Task: estimate the r2SCAN+U+rVV10 result for rhombohedral Fe3KCl12 (space group R3c).
Answer: convex hull distance ΔE_hull 171 meV per atom, DOS(EF) 0.35 per eV per atom, unrenormalised electronic heat capacity coefficient 13.3 mJ/(mol K²) and calculated density 2.02 g/cc

Q: What does r2SCAN give for orthorhombic AlInZrMg (space group Pmmm)?
A: The convex hull distance ΔE_hull is 48 meV per atom, the cohesive energy per atom is 3.72 eV per atom, the DOS(EF) is 0.28 per eV per atom, the unrenormalised electronic heat capacity coefficient is 2.64 mJ/(mol K²) and the calculated density is 5.39 g/cc.

Task: estimate the r2SCAN+U result for cryolite-type sodium hexafluorochromate(III) (Na3CrF6).
Answer: vibrational entropy S_vib at T = 50 K 18 J/(mol K), vibrational entropy S_vib at T = 100 K 68 J/(mol K), vibrational entropy S_vib at T = 200 K 169 J/(mol K), vibrational entropy S_vib at T = 298 K 248 J/(mol K), vibrational entropy S_vib at T = 600 K 408 J/(mol K) and vibrational entropy S_vib at T = 1000 K 532 J/(mol K)

Task: estimate the r2SCAN result for Cd2OS (space group I-42d).
Answer: molar heat capacity at constant volume at 50 K 31.6 J/(mol K), molar heat capacity at constant volume at 100 K 54.0 J/(mol K), molar heat capacity at constant volume at 200 K 79.2 J/(mol K), molar heat capacity at constant volume at 298 K 88.8 J/(mol K), molar heat capacity at constant volume at 600 K 96.8 J/(mol K) and molar heat capacity at constant volume at 1000 K 98.8 J/(mol K)

Q: What does PBEsol give for lautite (CuAsS) (space group Pnma)?
A: The lowest zone-center optical phonon frequency (negative if imaginary) is 41.64 cm-1, the coefficient of linear expansion at 300 K averaged over the three principal axes is 8.106 ×10⁻⁶ K⁻¹, the macroscopic Grüneisen parameter at 300 K is 0.956, the isobaric heat capacity Cp at T = 300 K is 69.36 J/(mol K) and the standard entropy at 298.15 K is 97.59 J/(mol K).
As measured, it has a standard entropy of 109 J/(mol K) (298 K, EMF with Cu+ solid electrolyte).

Q: What does PET-MAD, harmonic, at constant volume, on a structure that the potential relaxed and DFT didn't give for monoclinic Pd2Ca2O5 (space group Pm)?
A: The MLIP harmonic CV(298 K) is 175.5 J/(mol K).

Task: estimate the PBEsol+DMFT result for tetragonal Rh4SrP3 (space group P4/mmm) (+3.6% shear, axes [110] and [001]).
Answer: Sommerfeld coefficient γ 6.440 mJ/(mol K²)

Task: estimate the r2SCAN result for Sc2Pd2Ga3Ge (space group Cm).
Answer: convex hull distance ΔE_hull 15 meV per atom, cohesive energy per atom 4.36 eV per atom, DOS(EF) 0.26 per eV per atom, unrenormalised electronic heat capacity coefficient 4.88 mJ/(mol K²) and calculated density 7.24 g/cc

Q: What does PBEsol give for Sc4YN5 (space group I4/m)?
A: The standard entropy at 298.15 K is 166.6 J/(mol K).

Task: estimate the r2SCAN result for tetragonal Al6Zn2La (space group P4/mmm).
Answer: convex hull distance ΔE_hull 85 meV per atom, cohesive energy per atom 3.35 eV per atom, DOS(EF) 0.54 per eV per atom, unrenormalised electronic heat capacity coefficient 11.43 mJ/(mol K²) and calculated density 4.38 g/cc

Q: What does PBEsol give for tetragonal PtCoSi4 (space group P4/mmm)?
A: The coefficient of linear expansion at 300 K averaged over the three principal axes is 8.332 ×10⁻⁶ K⁻¹, the macroscopic Grüneisen parameter at 300 K is 1.721, the isobaric heat capacity Cp at T = 300 K is 131.28 J/(mol K) and the standard entropy at 298.15 K is 138.06 J/(mol K).

Q: What does r2SCAN give for cubic Zn7Mo (space group Fm-3m)?
A: The molar heat capacity at constant volume at 50 K is 68.8 J/(mol K), the molar heat capacity at constant volume at 100 K is 141.6 J/(mol K), the molar heat capacity at constant volume at 200 K is 181.6 J/(mol K), the molar heat capacity at constant volume at 298 K is 191.2 J/(mol K), the molar heat capacity at constant volume at 600 K is 197.6 J/(mol K) and the molar heat capacity at constant volume at 1000 K is 198.4 J/(mol K).

Task: estimate the r2SCAN result for AuSn with Co on 3 of 10 Au sites and Bi on 1 of 10 Sn sites.
Answer: ΔV/V on formation from the elements -4.01 %, formation energy (E_form) -0.0975 eV/atom and ΔE vs. competing phases 0.051 eV/atom

Task: estimate the r2SCAN result for tetragonal Au2Mn (space group I4/mmm).
Answer: molar heat capacity at constant volume at 50 K 36.0 J/(mol K), molar heat capacity at constant volume at 100 K 58.8 J/(mol K), molar heat capacity at constant volume at 200 K 69.9 J/(mol K), molar heat capacity at constant volume at 298 K 72.6 J/(mol K), molar heat capacity at constant volume at 600 K 74.4 J/(mol K) and molar heat capacity at constant volume at 1000 K 74.7 J/(mol K)

Task: estimate the PBEsol+DMFT result for trigonal Ni2IrV2Si4 (space group P3m1) (+2% [0001] uniaxial strain).
Answer: Sommerfeld coefficient γ 36.792 mJ/(mol K²)

Task: estimate the r2SCAN result for orthorhombic BeBaSi (space group Pnma).
Answer: lowest zone-center optical phonon frequency (negative if imaginary) 47.44 cm-1, coefficient of linear expansion at 300 K averaged over the three principal axes 11.90 ×10⁻⁶ K⁻¹, macroscopic Grüneisen parameter at 300 K 1.022, isobaric heat capacity Cp at T = 300 K 66.03 J/(mol K) and standard entropy at 298.15 K 94.35 J/(mol K)

Q: What does r2SCAN give for orthorhombic Sn2Ta (space group Fddd)?
A: The convex hull distance ΔE_hull is 47 meV per atom, the cohesive energy per atom is 4.82 eV per atom, the DOS(EF) is 0.51 per eV per atom, the unrenormalised electronic heat capacity coefficient is 3.63 mJ/(mol K²), the calculated density is 10.36 g/cc and the DFT+SOC formation energy is 0.007 eV per atom.

Task: estimate the PBEsol+DMFT result for orthorhombic ordered PtPdNiAl0.5Ga0.5 (space group Pmmm) (periodic 2/2 multilayer).
Answer: Sommerfeld coefficient γ 21.032 mJ/(mol K²)

Q: What does r2SCAN+rVV10 give for rhombohedral TmTlS2 (space group R-3m)?
A: The vibrational entropy S_vib at T = 50 K is 31.6 J/(mol K), the vibrational entropy S_vib at T = 100 K is 68.4 J/(mol K), the vibrational entropy S_vib at T = 200 K is 123.2 J/(mol K), the vibrational entropy S_vib at T = 298 K is 159.6 J/(mol K), the vibrational entropy S_vib at T = 600 K is 227.2 J/(mol K) and the vibrational entropy S_vib at T = 1000 K is 278.0 J/(mol K).

Task: estimate the r2SCAN+U result for cubic NbNi4Cu3O12 (space group Im-3).
Answer: convex hull distance ΔE_hull 180 meV per atom, DOS(EF) 0.20 per eV per atom, unrenormalised electronic heat capacity coefficient 9.4 mJ/(mol K²) and calculated density 6.48 g/cc

Task: estimate the r2SCAN result for SnSi4C5 (space group Imm2).
Answer: lowest zone-center optical phonon frequency (negative if imaginary) 158.3 cm-1, coefficient of linear expansion at 300 K averaged over the three principal axes 2.622 ×10⁻⁶ K⁻¹, macroscopic Grüneisen parameter at 300 K 0.760, isobaric heat capacity Cp at T = 300 K 145.1 J/(mol K) and standard entropy at 298.15 K 105.8 J/(mol K)

Q: What does PBEsol+DMFT give for rhombohedral V6C3B (space group R3) (lattice parameters set to V6C3N values)?
A: The Sommerfeld coefficient γ is 16.25 mJ/(mol K²).

Q: What does r2SCAN give for monoclinic Zn3Ag2Sr2 (space group C2/m)?
A: The convex hull distance ΔE_hull is 38 meV per atom, the cohesive energy per atom is 2.20 eV per atom, the DOS(EF) is 0.53 per eV per atom, the unrenormalised electronic heat capacity coefficient is 8.75 mJ/(mol K²) and the calculated density is 5.63 g/cc.

Q: What does r2SCAN give for orthorhombic KH2Te (space group Cmcm)?
A: The convex hull distance ΔE_hull is 81 meV per atom, the cohesive energy per atom is 2.38 eV per atom, the DOS(EF) is 0.07 per eV per atom, the unrenormalised electronic heat capacity coefficient is 0.64 mJ/(mol K²), the calculated density is 2.97 g/cc and the DFT+SOC formation energy is -0.426 eV per atom.

Q: What does PBEsol+DMFT give for monoclinic Ga2NiBa (space group P21/m)?
A: The Sommerfeld coefficient γ is 5.676 mJ/(mol K²).

Q: What does self-consistent phonons (a learned potential corrected by r2SCAN+rVV10, on DFT's structure as the potential relaxed it when warm) give for tetragonal PtTl2SiS4 (space group I4/mcm) (temperature: 300)?
A: The lattice vibrational entropy at T = 300 K (SCPH, ML force field corrected to r2SCAN) is 294.4 J/(mol K), the dynamical stabilization temperature (SCPH, r2SCAN-corrected potential) is 0.0 K and the SCPH anharmonicity σ at T = 300 K excluding zero-point fluctuations (interatomic potential corrected to the r2SCAN level) is 0.22.

Q: What does PBEsol+DMFT give for trigonal Mo5Ti (space group P-3m1)?
A: The Sommerfeld coefficient γ is 8.094 mJ/(mol K²).

Q: What does r2SCAN give for orthorhombic Nb2TaSi6 (space group C222)?
A: The convex hull distance ΔE_hull is 0.0 meV per atom, the cohesive energy per atom is 5.94 eV per atom, the DOS(EF) is 0.33 per eV per atom, the unrenormalised electronic heat capacity coefficient is 6.93 mJ/(mol K²), the calculated density is 6.81 g/cc and the DFT+SOC formation energy is -0.510 eV per atom.

Task: estimate the a learned potential, harmonic, on a structure that the potential relaxed and DFT didn't result for tetragonal AgBaTeF (space group P4/nmm).
Answer: ω_upper/ω_lower of the lowest phonon gap (MLIP, 1 if none) 1.35, EZP (ML potential) 22.9 meV per atom and S_vib (298 K, MLIP) 170.0 J/(mol K)

Task: estimate the r2SCAN+U result for trigonal MnLaSbO6 (space group P312).
Answer: molar heat capacity at constant volume at 50 K 26.1 J/(mol K), molar heat capacity at constant volume at 100 K 64.8 J/(mol K), molar heat capacity at constant volume at 200 K 127.8 J/(mol K), molar heat capacity at constant volume at 298 K 166.5 J/(mol K), molar heat capacity at constant volume at 600 K 206.1 J/(mol K) and molar heat capacity at constant volume at 1000 K 217.8 J/(mol K)

Task: estimate the r2SCAN result for YIn7 (space group Fm-3m).
Answer: cohesive energy per atom 2.84 eV per atom, DOS(EF) 0.45 per eV per atom, unrenormalised electronic heat capacity coefficient 8.48 mJ/(mol K²) and calculated density 7.21 g/cc

Q: What does r2SCAN give for rhombohedral MnCr3Nb2 (space group R-3m)?
A: The convex hull distance ΔE_hull is 133 meV per atom, the cohesive energy per atom is 4.30 eV per atom, the DOS(EF) is 0.70 per eV per atom, the unrenormalised electronic heat capacity coefficient is 9.84 mJ/(mol K²) and the calculated density is 7.80 g/cc.